Crystal  Symmetry  Theory  Result  expt.
calcium aluminum niobium oxide (Ca2AlNbO6)  P2_1/c, no. 14  r2SCAN+D4  ΔEf -3.33 eV/atom  -
brannerite-type magnesium metavanadate  -  r2SCAN+rVV10  V/N 12.3 Å³/atom  volume = 11.28 Å³/atom (diffraction)
copper gold antimonide (Cu5Au6Sb)  P2/m, no. 10  r2SCAN  average partial charge on copper by Bader partitioning 0.36 e; average partial charge on gold by Bader partitioning -0.39 e; average partial charge on antimony by Bader partitioning 0.51 e  -
strontium lanthanum iridium oxide (SrLaIrO6)  P-31c, no. 163  r2SCAN  magnetic transition temperature (MFA) 221 K; ΘCW 221 K; magnon bandwidth 81 meV  -